Task: estimate the DFT-r2SCAN result for kappa-phase Hf9SW4.
Answer: cell volume per atom 20 Å3/atom

Task: estimate the r²SCAN+rVV10 result for Pb2SSc2Te4 [R3m].
Answer: cell volume per atom 31 Å3/atom

Task: estimate the DFT-r2SCAN result for O7S2Zn2 [P-1].
Answer: cell volume per atom 12 Å3/atom

Task: estimate the DFT-r2SCAN result for CaCuSi [P63/mmc].
Answer: cell volume per atom 20 Å3/atom

Task: estimate the r²SCAN+rVV10 result for C6H14ClEuN10O7 [P-1].
Answer: cell volume per atom 10 Å3/atom
As measured, it has a volume of 10.43 Å³/atom (291 K, diffraction).

Q: What does r²SCAN+U give for NaPuW2O8 [I-4]?
A: The cell volume per atom is 13 Å3/atom.

Q: What does DFT-r2SCAN give for CuErO3 [Pbcm]?
A: The cell volume per atom is 12 Å3/atom.

Task: estimate the MACE-MPA-0 (machine-learned potential) result for B2C2Mg [Pnnm].
Answer: cell volume per atom 9 Å3/atom